Simulation summary

* indium monoarsenide, As-site Br: DFT-HSE06 transition level above valence band (+2/+1) 0.41 eV, transition level below conduction band (+2/+1) 0.01 eV, transition level above valence band (+1/0) 0.43 eV, transition level below conduction band (+1/0) 0.00 eV
* tetragonal Co2HfGa (space group P4/mmm): DFT-r2SCAN mean Bader charge (Co) -0.73 e, mean Bader charge (Hf) 1.46 e, mean Bader charge (Ga) 0.00 e
* monoclinic AgIr(SO4)2 (space group C2/m), Ir(i) center: r2SCAN with HSE06 band edges (remark: further charges may be stable) zero phonon line (hole capture at charge -1) 3.01 eV, relaxation energy (hole capture at charge -1) 0.59 eV, mean phonon energy (hole capture at charge -1) 67 meV, classical barrier to nonradiative capture (hole capture at charge -1) 2.52 eV, emission peak if radiative (hole capture at charge -1) 2.43 eV, emission width at 300 K (hole capture at charge -1) 0.50 eV
* monoclinic PbHg3CdZn4Sn3O16 (space group P2): DFT-r2SCAN energy of formation -1.3 eV/atom
* BaSrPd2 (space group Amm2): DFT-r2SCAN elastic constant (C11) 58.8 GPa, elastic constant (C12) 27.6 GPa, elastic constant (C13) 31.3 GPa, elastic constant (C22) 59.4 GPa, elastic constant (C23) 25.4 GPa, elastic constant (C33) 51.6 GPa
* MnP-type ZrTe: DFT-r2SCAN resistivity at 300 K (a) 73 μΩ cm, resistivity at 300 K (b) 70 μΩ cm, resistivity at 300 K (c) 110 μΩ cm
* orthorhombic LiLuMnO3 (space group Cmcm): r2SCAN+U electrons per atom (filled shells, O 2p) 5.1, band centre from the valence band top (filled shells, O 2p) -3.24 eV
* Sr2PdAl3 (space group P63/mmc): DFT-r2SCAN energy of formation -0.5 eV/atom
* tetragonal NbBO4 (space group I-4): DFT-r2SCAN volume 18 Å³/atom; vs lab value: NbBO4 (I41/amd): volume = 8.81 Å³/atom (diffraction)
* monoclinic SrMo2O7 (001) (space group C2/c): DFT-r2SCAN surface energy 0.2 J/m2
* Fe3Ta2S8 (space group Pbam): DFT-r2SCAN nearest neighbours (Fe–S) 2.25 Å, nearest neighbours (Ta–S) 2.43 Å
* tetragonal BaNiSn3 (space group I4mm), -2% biaxial strain in the (001) plane: vdW-DF-cx volume 24 Å³/atom
* MgHfZn4 (space group P6/mmm): DFT-r2SCAN reflectance (450 nm) 47 %, reflectance (550 nm) 54 %, reflectance (633 nm) 52 %, reflectance (650 nm) 50 %
* monoclinic BaAgCuCl5 (space group C2/c): DFT-HSE06 calculated band gap 0.6 eV
* monoclinic Na2MgGeO4 (space group Pc): r2SCAN+SOC valence spin splitting 0.00 meV, conduction spin splitting 0.00 meV
* TiW6Al (space group P4/mmm): MACE-MPA-0 (machine-learned potential) bulk modulus 272 GPa
* antiperovskite Ni3InN: DFT-r2SCAN phonon energy below which half of the resistivity at 77 K lies 15 meV
* monoclinic MnAsO4·H2O (space group C2/c): r2SCAN+U density 3.66 g/cm³, energy above competing phases -27 meV/atom
* InN(11-20) with a cubic GeTe(100) overlayer: r2SCAN+rVV10 shortest distance across 2.00 Å
* Cu(100) deposited on Bi2O2Te(103): r2SCAN+rVV10 with HSE06 band edges (remark: this method failed a lab check: a barrier's change between two metals on one substrate) hole barrier 0.618 eV
* Hf2RhPd (space group C2/m): DFT-r2SCAN volume 18 Å³/atom
* monoclinic Na4AlGaF10 (space group C2/m), +5.4% shear strain between [100] and [010]: CAM-B3LYP calculated smallest direct gap 11.41 eV, median energy of the optical transitions 21.76 eV
* orthorhombic SiAsSe (space group Pnna), at 300 K: r2SCAN+rVV10 cubic forces at classical thermal displacements percent of harmonic 15, four phonon percent of heat carrying phonons scattering 9, tunnelling percent of conductivity 2
* monoclinic RaPt2S4 (space group P21/m): DFT-HSE06 calculated band gap 2.1 eV